Calculated properties

## TlGaSiO4 (P31c)
DFT-r2SCAN results
zz component of the Tl electric-field-gradient tensor in its principal axis system: -3.76 ×10²¹ V/m²
asymmetry parameter of the electric field gradient at Tl: 0.00
zz component of the Ga electric-field-gradient tensor in its principal axis system: 1.64 ×10²¹ V/m²
asymmetry parameter of the electric field gradient at Ga: 0.00
absolute value of eQV_zz/h at the gallium nucleus: 6.76 MHz
position of the highest-frequency peak in the gallium NQR spectrum: 3.38 MHz

## rock-salt ZnO (Fm-3m, no. 225), +1.5% biaxial (110) strain at constant perpendicular cell length
DD-RSH-CAM results
computed band gap: 3.43 eV
measured: unstrained ZnO (phase not stated): band gap = 3.2 eV (probably optical gap)

## cubic Ti₃MgO₄ (Pm-3m, no. 221)
r²SCAN+U results
magnetisation μ₀M with spins free to rotate: 0.00 T
net magnetization per magnetic atom after relaxation of the spin directions: 0.00 μ_B

## orthorhombic MoW₂Ta (Immm, no. 71), (101) face, top layer half a plane of Mo, then W
DFT-r2SCAN results
out-of-plane displacement of outer molybdenum atoms (positive away from the slab centre): -0.19 Å

## tetragonal SnRh₃ (I4/mmm, no. 139), -3% biaxial (100) strain at constant perpendicular cell length
DFT-PBEsol results
near-Fermi-level density of states (DOS, window half-width ≈ 0.2 eV): 1.220 states/eV per atom
⟨vF⟩: 2.161 10⁵ m/s
total energy per atom referenced to zero strain: 47.63 meV per atom
⟨σ∥⟩ (tension positive): -18.63 GPa

## Ruddlesden-Popper ZrBa₂O₄, Ba 3d photoelectron line, reference: barium, in space group 229
DFT-r2SCAN results
binding energy relative to the valence band maximum: 778.15 eV
core-level binding energy shift: -2.35 eV
initial-state component of the XPS chemical shift: -4.14 eV
screening contribution to the core-level shift: 1.78 eV

## Sr2Mg2As3 (C2/m), electrons
r²SCAN + SOC results
remark: The undoped crystal's own electrons and holes change the coefficient by 10 μV/K or more up to 10¹⁸ per cm³ at 600 K and up to 10¹⁹ at 900 K, and the second set's often at heavier doping and lower temperature too. Those values hang on the gap, and on giving electrons and holes the same relaxation time. r2SCAN usually makes a gap too narrow. HSE06 gives these bands a gap of 1.00 eV
S at carrier concentration 1e+18 cm⁻³ and T = 600 K: -562 uV/K
S at carrier concentration 1e+19 cm⁻³ and T = 600 K: -384 uV/K
S at carrier concentration 1e+20 cm⁻³ and T = 600 K: -188 uV/K

## MnTiO₃(01-12) [R-3] on a HfO₂(011) [Pbca] substrate
r²SCAN+rVV10 with HSE06 band edges results
Ev(MnTiO₃) - Ev(HfO₂): 1.43 eV
Ec(MnTiO₃) - Ec(HfO₂): -1.22 eV

## B-Ta₂O₅ (C2/c, no. 15), Ce replacing Ta
DD-RSH-CAM results
ZPL position for electron capture by a center of charge 0: 3.98 eV
Franck–Condon relaxation energy on electron trapping by the 0 charge state: 1.72 eV
average phonon energy ⟨ħω⟩ for electron trapping at a defect of charge 0: 52 meV
lower-bound estimate of the Huang–Rhys parameter S for electron trapping in charge state 0: 33.0
classical nonradiative multiphonon (NMP) barrier for electron capture in charge state 0: 0.74 eV
luminescence peak if a centre of charge 0 captures an electron radiatively: 2.26 eV

## orthorhombic NbLa₂BaN₄ (Cmcm, no. 63)
DFT-r2SCAN results
zz component of the Ba electric-field-gradient tensor in its principal axis system: 10.8 ×10²¹ V/m²
asymmetry parameter of the electric field gradient at Ba: 0.82
absolute value of eQV_zz/h at the barium nucleus: 61.8 MHz
position of the highest-frequency peak in the barium NQR spectrum: 34.2 MHz
zz component of the La electric-field-gradient tensor in its principal axis system: 2.37 ×10²¹ V/m²
asymmetry parameter of the electric field gradient at La: 0.91

## orthorhombic ReP₃ (Pnma, no. 62)
DFT-r2SCAN results
shear modulus: 139 GPa
Young's modulus: 333 GPa
transverse contraction ratio: 0.20
crystal density: 7.47 g/cc
bulk modulus: 178 GPa
Ranganathan–Ostoja-Starzewski anisotropy index: 0.37
measured: ReP3 (phase not stated): density = 7.3 g/cm³ (pycnometer)

## orthorhombic Sc₅Y₅Si₆ (Amm2, no. 38)
DFT-r2SCAN results
distance between the nearest scandium and silicon atoms: 2.79 Å
distance between the nearest yttrium and silicon atoms: 2.85 Å

## tetragonal AcNaOSe (P4/nmm, no. 129)
r²SCAN shifted to the HSE06 gap results
long-wavelength index of refraction: 2.16
ε_inf: 4.65
refractive index at a wavelength of 589 nm: 2.25
Δn (long-wavelength limit): 0.055
Δn(589 nm): 0.069
Abbe number Vd: 16

## rock-salt TaC (Fm-3m)
DFT-r2SCAN results
atomic volume: 11.1 Å³ per atom
measured: volume = 11.04 Å³/atom (diffraction)

## cubic Pt₂Bi₂O₇ (Fd-3m, no. 227), Pt self-interstitial, in equilibrium with the host's decomposition products
r²SCAN with HSE06 band edges results
energy of formation for net charge +4 with the electron chemical potential at the VBM: 4.79 eV
energy of formation for net charge +2 with the electron chemical potential at the VBM: 3.81 eV
energy of formation for net charge -1 with the electron chemical potential at the VBM: 7.39 eV
energy of formation for net charge -2 with the electron chemical potential at the VBM: 8.60 eV
energy of formation for net charge -3 with the electron chemical potential at the VBM: 10.07 eV

## orthorhombic PdIrFe₂ (Pmmm, no. 47)
DFT-r2SCAN results
magnetization M: 0.00 μ_B/atom

## cubic Rh₂Mg₁₁ (I-43m, no. 217)
DFT-r2SCAN results
imaginary part of the interband dielectric function at 0.5 eV: 36
imaginary part of the interband dielectric function at 0.75 eV: 22
imaginary part of the interband dielectric function at 1 eV: 38
imaginary part of the interband dielectric function at 1.25 eV: 44
imaginary part of the interband dielectric function at 1.5 eV: 34
imaginary part of the interband dielectric function at 2 eV: 21

## monoclinic GdRaCl₅ (C2/c, no. 15)
r²SCAN+rVV10 results
atomic volume: 26.5 Å³ per atom

## orthorhombic Pd₃MnMg₂Te₃ (Imm2, no. 44), double counting: fixed, bands: r2scan, kelvin: 600
r²SCAN+DMFT at 600 K with no U on the anions and a fixed double counting results
remark: with mostly assumed scattering
thermoelectric power factor S²σ of the paramagnetic phase at 600 K from DMFT: 4.5 μW/(cm K²)
electronic thermal conductivity κe in the paramagnetic state at 600 K from DMFT: 2.1 W/mK

## orthorhombic EuF₃, 300 K
DFT-r2SCAN results
CV per unit volume: 2.87 MJ/(m³ K)

## Al4P3As (P-4m2)
DFT-r2SCAN results
softest optical mode frequency at q = 0 (negative if unstable): 103.4 cm^-1
average κL at 300 K: 55.53 W/mK
κL (⊥ c, 300 K): 63.14 W/mK
κL along the c axis at 300 K: 40.30 W/mK
Tr(κL)/3 at 300 K with zero isotopic mass variance: 55.53 W/mK

## triclinic Ba₂O₂F₆ (P-1, no. 2)
DFT-r2SCAN results
zz component of the Ba electric-field-gradient tensor in its principal axis system: -6.06 ×10²¹ V/m²
asymmetry parameter of the electric field gradient at Ba: 0.73
absolute value of eQV_zz/h at the barium nucleus: 34.6 MHz
position of the highest-frequency peak in the barium NQR spectrum: 18.8 MHz
zz component of the O electric-field-gradient tensor in its principal axis system: -13.6 ×10²¹ V/m²
asymmetry parameter of the electric field gradient at O: 0.55

## TaPd2 (Immm), +3.6% biaxial strain in the (001) plane
DFT-PBEsol results
⟨vF⟩: 4.871 10⁵ m/s
total energy per atom referenced to zero strain: 46.31 meV per atom
⟨σ∥⟩ (tension positive): 12.86 GPa

## monoclinic ZnAs₂
DFT-r2SCAN results
Pugh's ratio B/G: 1.74
compressional wave velocity: 4.56 km/s
transverse speed of sound: 2.60 km/s
vm: 2.89 km/s
TD: 302 K
κ_min: 0.67 W/mK
measured: Debye temperature = 234 K (monoclinic)

## rhombohedral Al₂MgSe₄ (R-3m, no. 166), Al vacancy, under the most favorable growth conditions for the defect
r²SCAN+rVV10 with HSE06 band edges results
remark: further charges may be stable
formation energy ΔEf with the Fermi level at the center of the bandgap: 1.33 eV

## orthorhombic Cu₂SiSe₃ (Imm2, no. 44), 1 GPa
DFT-PBEsol results
softest optical mode frequency at q = 0 (negative if unstable): 49.98 cm^-1

## orthorhombic Al₃Cu₂FeZr₂Hf (Amm2, no. 38), (011) face, top layer Hf, then Cu
DFT-r2SCAN results
work function Φ: 3.59 eV

## monoclinic SnTiKCl₆ (C2/c, no. 15)
r²SCAN+U+rVV10 shifted to the HSE06 gap results
computed onset energy in excess of the band gap Eg: 0.07 eV
direct absorption onset at α = 10 μm⁻¹: 3.42 eV
coefficient of direct absorption for 589 nm light: 0.00 per μm
η_max of an ideal 0.5 μm thick solar cell (direct transitions only): 7.1 %

## LiNiO2 (C2/m)
r²SCAN+U results
shear modulus: 82.9 GPa
Young's modulus: 207 GPa
transverse contraction ratio: 0.25
crystal density: 4.84 g/cc
bulk modulus: 132 GPa
Ranganathan–Ostoja-Starzewski anisotropy index: 0.61
measured: LiNiO2 (R-3m): density = 4.78 g/cm³

## La2PdSn3 (Cm)
DFT-r2SCAN results
mean La Bader volume: 24.5 Å^3
mean Pd Bader volume: 24.5 Å^3
mean Sn Bader volume: 29.0 Å^3

## tetragonal Sr₂SeF₂ (I4/mmm, no. 139)
PET-MAD-S 1.6 (machine-learned potential) results
atomic volume: 20.8 Å³ per atom

## tetragonal CaCs₂F₄ (I4/mmm, no. 139)
DFT-r2SCAN results
Cs 5p orbital occupancy per atom: 5.9
occupied Cs 5p band center relative to the valence band maximum: -4.85 eV
F 2p orbital occupancy per atom: 5.8
occupied F 2p band center relative to the valence band maximum: -0.69 eV